Computed values

With HSE06 + SOC, we obtain for mobile holes (h⁺) in CuBaP [P63/mmc, #194] a Seebeck coefficient α for a doping density of 1e+18/cm³ at 900 K of 13 uV/K, a Seebeck coefficient α for a doping density of 1e+19/cm³ at 900 K of 24 uV/K, a Seebeck coefficient α for a doping density of 1e+20/cm³ at 900 K of 96 uV/K and a Seebeck coefficient α for a doping density of 1e+21/cm³ at 900 K of 69 uV/K.

With r²SCAN, we obtain for Pb2AgMgLa4 [P4/nmm, #129] (2:2 superlattice) a N(E) within ~0.4 eV of EF of 0.818 states/eV per atom.

With r²SCAN, we obtain for Mo2Sc3Si3 [P63/mcm, #193] a maximum ρλ over the transport axes of 40.0 ×10⁻¹⁶ Ω m².

Calculations on RuMo [C2/m, #12] with r²SCAN yield a spectral extent of optical hyperbolicity of 0.00 eV and an absorptive part ε2 of the interband dielectric function averaged from 800 to 2500 nm of 79.

With mTASK, we obtain for Sr2OPo [P4/nmm, #129] an average electron effective mass of 0.35 m_0.

With PBEsol, we obtain for C14 TiZn2 [P63/mmc] an E_form of -0.22 eV per atom.

Calculations on antifluorite K2Po with r2SCAN+rVV10 yield an average electron effective mass of 0.27 m_0.

With r2SCAN+rVV10 with HSE06 band edges, we obtain for PtSTe on WSi2N4 a conduction band offset Ec(PtSTe) − Ec(WSi2N4) of -0.718 eV.

With r²SCAN, we obtain for Al2SrSb2O7 [R32, #155] (remark: signs depend on the cell's orientation) an electro-optical coefficient r11 of 0.83 pm/V and an electro-optical coefficient r41 of 0.44 pm/V.

Calculations on the (100) surface of Sc4CoPd3Bi4 [P-43m] with r2SCAN+rVV10 yield an electron work function of 3.94 eV.

With r²SCAN, we obtain for ScGaSi [Cmcm] a maximum ρλ over the transport axes of 19.9 ×10⁻¹⁶ Ω m².

Calculations on Rb2CuV2O12P2 [P21/c, #14] with r²SCAN yield a total magnetic moment per atom of 0.05 μB per atom.

With r2SCAN+U, we obtain for NpCa2O5 [C2/c, #15] a ΔE_hull of 12 meV atom⁻¹ and a calculated density of 5.48 g/cm³.

With r²SCAN, we obtain for Li4SeO5 [C2/c, #15] (300 K) a phononic part of the thermal conductivity of 8.2 W m⁻¹ K⁻¹, a lattice thermal conductivity without isotope scattering of 8.3 W m⁻¹ K⁻¹, a κL at 100 nm grain size of 5.4 W m⁻¹ K⁻¹, a phonon thermal diffusivity of 2.7 mm²/s, a volumetric heat capacity at constant volume of 3.03 MJ/(m³ K) and a heat-capacity-weighted anharmonic linewidth (% of frequency) of 2.7.

Calculations on VO2 [Pbca, #61] with HSE06 yield a highest V on-site moment magnitude within atom-centered spheres of 0.79 μ_B.

With r2SCAN+rVV10, we obtain for SbAs3Se6 [P21/m, #11] a bulk-to-shear modulus ratio of 2.40, a speed of longitudinal sound waves of 2.81 km s⁻¹, a shear sound velocity of 1.46 km s⁻¹, a Debye sound velocity vD of 1.63 km s⁻¹, a T_Debye of 164 K and a κL,min of 0.37 W m⁻¹ K⁻¹.

With PBEsol, we obtain for a neutral H self-interstitial in Engel's salt (KMgH9C2O10) (46-atom supercell) a calculated largest spacing between adjacent energy levels near the Fermi level of 2.790 eV and a calculated gap between the highest occupied and lowest unoccupied levels of 2.790 eV.

With Boltzmann equation in r2SCAN+rVV10, we obtain for NpTl4O5 [I4/m, #87] (remark: without scattering by spins) a κph anisotropy ratio (max/min, 300 K, r2SCAN-BTE) of 1.76, a minimum principal component of κph(300 K) from the BTE at the r²SCAN level of 1.07 W m⁻¹ K⁻¹ and a mean phonon thermal conductivity κph at 300 K calculated using r2SCAN with van der Waals corrections of 1.34 W m⁻¹ K⁻¹.

Calculations on a Ni3Fe7(100) slab [P4/mmm, #123] with r²SCAN yield an E_surf of 2.55 J/m2.

Calculations on Fm-3m NaBr(100) on Ibam Na3AgO2(110) with r2SCAN+rVV10 yield a work of interfacial separation of 0.455 J/m2, a shortest distance across the interface of 2.21 Å and an interfacial dipole energy of 0.950 eV.

With r²SCAN, we obtain for Sr2CaAs2O8 [R-3m, #166] a minimum arsenic–oxygen bond distance d_min of 1.66 Å, a minimum strontium–oxygen bond distance d_min of 2.33 Å and a minimum calcium–oxygen bond distance d_min of 2.52 Å.

Calculations on Rh5MgCa2B2 [P4/mbm, #127] with r²SCAN yield a N_3d(EF) of Ca in states/(eV·Ca atom) of 0.13, a N_4d(EF) of Rh in states/(eV·Rh atom) of 0.36 and a N_2p(EF) of B in states/(eV·B atom) of 0.21.

With r2SCAN shifted to the HSE06 gap, we obtain for AgFrF3 [I4/mcm, #140] a calculated E_onset − Eg of 0.13 eV, an energy at which direct absorption first reaches 10 per micrometre of 2.50 eV, an optical absorption coefficient for vertical transitions at a wavelength of 589 nm of 0.00 per μm and a maximum theoretical PV efficiency for a 0.5-micrometer-thick absorber (direct absorption only) of 16.9 %.

Calculations on Nb3InO6 [P6322, #182] with r²SCAN yield a total magnetic moment per atom of 0.00 μB per atom.

With rVV10, we obtain for C2N2O6S2 [C2/c, #15] (pressurized to 6 GPa) an average electron effective mass of 2.37 m_0.

With PBEsol+DMFT at 600 K with a fixed double counting, we obtain for MgMnGe [P4/nmm] a magnetic-ion character at the poorer band edge in DMFT, set to 0 if gapless or if a wide band determines the gap of 0.00 %.

With r²SCAN, we obtain for a CrCaO4(100) slab [I41/amd, #141] (O-terminated, with CaCrO2 beneath) an E_surf of 0.37 J/m2.

Calculations on Sn3Pd [Cmce, #64] (under biaxial strain of +1% in the (100) plane) with r²SCAN yield a volume per atom of 23.3 A^3/atom. Experiment gives unstrained Sn3Pd (Cmce) a volume of 22.45 Å³/atom (diffraction).

Calculations on a Ti2O9P2(010) slab [P-1, #2] (terminated by half a plane of O, with P beneath, from the bulk band edges) with HSE06 yield a surface electron affinity χ of 5.86 eV.

With r²SCAN, we obtain for GaMnGe [P4/nmm, #129] an elongation of the Wulff shape of 1.134, a flatness of the Wulff polyhedron of 1, an area fraction of the dominant facet family in the Wulff shape of 51 %, a surface energy weighted by Wulff facet area fractions of 1.00 J/m2, a formation energy of a 5 nm nanoparticle of 0.011 eV per atom and a sphericity of the equilibrium crystal shape of 0.95.

With r2SCAN+rVV10, we obtain for ScTm2Rb3Te6 [C2/m, #12] a hole effective mass along the a axis of 0.35 m_0, an effective mass of holes in the b direction of 0.35 m_0 and a mh* (⊥ ab plane) of 2.8 m_0.

Calculations on InZr5Sb3 [P63/mcm, #193] with r²SCAN yield a real dielectric function ε1(633 nm) of -1.4 and an absorptive part ε2 of the complex permittivity for 633 nm light of 21.